TiVPd14 in P4/mmm was studied in r2SCAN, where its shortest Pd–Pd distance equals 2.71 Å, its minimum Ti–Pd interatomic distance equals 2.71 Å and its minimum V–Pd interatomic distance equals 2.71 Å.
Within r2SCAN, Fe2Co5 in P-1 is found to have a formation energy per atom of -0.08 eV atom⁻¹.
Within r2SCAN with independent particles and HSE06's gap, at long wavelengths, Ta2O5 in C2 is found to have a long-wavelength birefringence in the independent-particle approximation of 0.266 and a long-wavelength refractive index (IPA) of 2.28. Measurements on Ta2O5 (phase not stated) find a refractive index of 2.28 (at 400 nm).
Within r2SCAN+U+rVV10, TlCaFeCl5 in C2/c is found to have an atomic volume of 28.7 Å³ per atom.
Within r2SCAN+U, MgMn5Ti(PO4)6 in P1 is found to have a mean atoms-in-molecules (AIM) charge on Mg of 1.75 e, a mean atoms-in-molecules (AIM) charge on Mn of 1.76 e, a mean atoms-in-molecules (AIM) charge on Ti of 2.48 e, a mean atoms-in-molecules (AIM) charge on P of 3.89 e and a mean atoms-in-molecules (AIM) charge on O of -1.52 e.
1L-WSi2N4/1L-gallium telluride was studied in HSE06 with r2SCAN's spin-orbit shift, where its calculated bandgap of GaTe equals 2.105 eV and its calculated bandgap of WSi2N4 equals 2.730 eV.
AlTi3N4 in Pm-3m was studied in r2SCAN, where its ρ(300 K) equals 22.0 micro-ohm cm.
Within optPBE-vdW, ZrTi in P-6m2 (3 + 3 superlattice) is found to have a density of states N(E) averaged over approximately EF ± 0.4 eV of 1.388 states/eV per atom.
Within r2SCAN, Y3RhPt2Ga2Sn in Amm2 is found to have a shear modulus of 41.3 GPa, a modulus of elasticity of 111 GPa, a lateral contraction ratio ν of 0.34, a theoretical density of 9.37 g cm⁻³, a bulk modulus of 116 GPa and a universal elastic anisotropy (AU) of 0.61.
The (110) facet of HgBeTe2 in I-42d was studied in r2SCAN+rVV10, where its surface electron affinity χ from a semilocal functional equals 3.80 eV and its surface semilocal ionization energy equals 5.19 eV.
Within HSE06, Hf29TiO32N18 in Cm is found to have a calculated VBM–CBM gap of 1.32 eV.
Within LDA, Li2WO4 in R-3 is found to have a calculated VBM–CBM gap of 5.07 eV. In the lab, Li2WO4 (R-3) shows an optical gap of 3.5 eV (indirect allowed Tauc fit, UV-Vis Kubelka-Munk Tauc plot).
Within r2SCAN, Ti2GaC MAX phase in P63/mmc is found to have a high-frequency edge of the phonon DOS of 680 cm^-1, a mean phonon frequency of 328 cm^-1, a first-moment Debye temperature of 629 K, a largest gap in the phonon spectrum of 177 cm^-1, a zero-point vibrational energy (ZPVE) of 60.9 meV per atom and a cv at 298 K of 0.446 J/(g K).
NpMn2 in Fd-3m was studied in r2SCAN, where its Re εr at 633 nm wavelength equals -18 and its absorptive part ε2 of the complex permittivity for 633 nm light equals 33.
NiAlCrO4 in P4122 was studied in r2SCAN+U, where its electron effective mass in the ab plane equals 2.0 m0 and its electron mass parallel to the c-axis equals 1.8 m0.
Within r2SCAN, Au7Al5 in C2/m is found to have a C11 of 186 GPa, a C12 of 113 GPa, a C13 of 83.5 GPa, a C22 of 112 GPa, a C23 of 76.1 GPa and a C33 of 136 GPa.
Within r2SCAN+rVV10, Ca2ScHfBi4 in P2/m is found to have an unscreened free-electron (Drude) plasma energy of 2.91 eV, a minimum unscreened plasma energy over polarizations of 2.22 eV, an energy of the lowest-lying plasmon of 14.22 eV, a total solar absorptance of an opaque surface of 57 %, a visible light transmittance of a 10 nm film of 44 % and a hyperbolic bandwidth of 0.00 eV.
La5Sb2NSe in P4/mmm was studied in r2SCAN+rVV10, where its wavelength of the dip in reflectivity equals 690 nm and its dip reflectivity R_dip equals 22 %.
Within PBEsol, B3 AlP (+3% biaxial strain in the (111) plane, other dimensions held) is found to have a lowest optical-branch frequency at the BZ center (negative for an imaginary mode) of 399.7 cm^-1, a mean electronic dielectric constant ε∞ of 8.455, a directionally averaged long-wavelength refractive index of 2.908 and a signed birefringence (nε − nω) of -0.038. When unstrained AlP (F-43m) is measured, the electronic permittivity is 7.54. When unstrained AlP (zincblende, F-43m) is measured, the refractive index is 3 (298 K).
C9H11IO3 in P-1 was studied in r2SCAN+rVV10, where its energy separation between the two highest valence bands equals 0.08 eV.
Zr6C3O2 in C2/m was studied in r2SCAN, where its atomic volume equals 13.8 Å³ per atom.
Hole transport in alpha-ZnMoO4 was studied in r2SCAN+SOC (remark: The holes are so heavy that they may hop rather than move in bands, which the calculation assumes), where its Seebeck coefficient α for a doping density of 1e+18/cm³ at 600 K equals 780 μV/K, its Seebeck coefficient α for a doping density of 1e+19/cm³ at 600 K equals 582 μV/K, its Seebeck coefficient α for a doping density of 1e+20/cm³ at 600 K equals 384 μV/K and its Seebeck coefficient α for a doping density of 1e+21/cm³ at 600 K equals 185 μV/K.
Within HSE06, AlSi2C2N in R3m (temperature: 300) is found to have a c-axis lattice thermal conductivity at 300 K from the Boltzmann transport equation with HSE06 of 228.28 W/(m K).
Within r2SCAN with HSE06 band edges, zinc oxide (0001) with a HfIr3 overlayer (remark: this method failed its lab check) is found to have an n-type Schottky barrier height of -0.33 eV and a p-type Schottky barrier height of 2.83 eV.